We ran PBEsol on gamma-MoC [P-6m2] (+1% biaxial strain in the (10-10) plane) (remark: without LO-TO splitting) and found that its ω_max(Γ) is 598 cm^-1. We ran MACE-MPA-0 (machine-learned potential) on tetragonal Sc-Zr-Pd compound Sc2ZrPd3 [P4/mmm] (remark: without LO-TO splitting) and found that its ω_max(Γ) is 197 cm^-1. When MgGaAlS4 [Imma] is calculated with r²SCAN (remark: without LO-TO splitting), the ω_max(Γ) is 421 cm^-1. We ran PBEsol on Nb3Mo5 [P4mm] (remark: without LO-TO splitting) and found that its ω_max(Γ) is 267 cm^-1. We ran PBEsol on tetragonal AgGaSnS4 (silver gallium tin sulfide) [I-4] (remark: without LO-TO splitting) and found that its ω_max(Γ) is 346 cm^-1. We ran r²SCAN on rhombohedral CdHg3STe3 [R3m] (remark: without LO-TO splitting) and found that its ω_max(Γ) is 240 cm^-1. We ran r²SCAN+D4 on orthorhombic ordered BaSe0.25Te0.75 [Pmmm] (remark: without LO-TO splitting) and found that its ω_max(Γ) is 123 cm^-1. We ran SevenNet-l3i5 (machine-learned potential) on tetragonal K2SeF2Cl4 [I4/mmm] (remark: without LO-TO splitting) and found that its ω_max(Γ) is 377 cm^-1. When tetragonal AgZn2InSe4 (silver zinc indium selenide) [I-42m] is calculated with PET-MAD-S 1.6 (machine-learned potential) (remark: without LO-TO splitting), the ω_max(Γ) is 215 cm^-1. We ran HSE06 on rhombohedral Rb2Na2HgAs2 (rubidium sodium mercury arsenide) [R-3m] (using the K2Na2HgAs2 cell parameters) (remark: without LO-TO splitting) and found that its ω_max(Γ) is 255 cm^-1. We ran r²SCAN+U on trigonal CuCoCrF6 (copper cobalt chromium fluoride) [P-31c] (remark: without LO-TO splitting) and found that its ω_max(Γ) is 540 cm^-1. When BaPtAs [P213] is calculated with r²SCAN+rVV10 (remark: without LO-TO splitting), the ω_max(Γ) is 236 cm^-1. When PdPt2PTe [P21/m] is calculated with PET-OMat-S (machine-learned potential) (remark: without LO-TO splitting), the ω_max(Γ) is 394 cm^-1. When HgZn4SSe4 [I-4m2] is calculated with PBEsol (remark: without LO-TO splitting), the ω_max(Γ) is 290 cm^-1. We ran SevenNet-0 (machine-learned potential) on Pb3Sn3Se2Te4 [C2/m] (+3% biaxial strain in the (010) plane) (remark: without LO-TO splitting) and found that its ω_max(Γ) is 131 cm^-1. We ran HISS on tetragonal CaTiIr2Ge (calcium titanium iridium germanide) [I-4m2] (remark: without LO-TO splitting) and found that its ω_max(Γ) is 300 cm^-1. When monoclinic Hf-Ag-In compound HfAg2In [P2/m] is calculated with HSE06 (remark: without LO-TO splitting), the ω_max(Γ) is 166 cm^-1. We ran r²SCAN on monoclinic ZnMo2O7 (zinc molybdenum oxide) [P2_1] (remark: without LO-TO splitting) and found that its ω_max(Γ) is 988 cm^-1. When tetragonal Li2MgPbSe4 (lithium magnesium lead selenide) [I-4] is calculated with PBEsol (remark: without LO-TO splitting), the ω_max(Γ) is 351 cm^-1. When WMn2 [Fd-3m] is calculated with SevenNet-l3i5 (machine-learned potential) (remark: without LO-TO splitting), the ω_max(Γ) is 216 cm^-1. When trigonal NdAl3Br12 (neodymium aluminum bromide) [P3_121] is calculated with r²SCAN+rVV10 (remark: has imaginary modes; without LO-TO splitting), the ω_max(Γ) is 473 cm^-1. When orthorhombic BaSi2 ((010)-plane biaxial strain: -0.8%) is calculated with r²SCAN (remark: without LO-TO splitting), the ω_max(Γ) is 509 cm^-1. Experiment gives BaSi2 (orthorhombic, Pnma) a highest zone-centre phonon of 486 cm⁻¹ (film, Raman microscopy). We ran MACE-MPA-0 (machine-learned potential) on Ni9AuSn2 [P4/mmm] (remark: without LO-TO splitting) and found that its ω_max(Γ) is 235 cm^-1. We ran PBEsol on tetragonal HfP2 (hafnium phosphide) [P4/nmm] (remark: without LO-TO splitting) and found that its ω_max(Γ) is 322 cm^-1.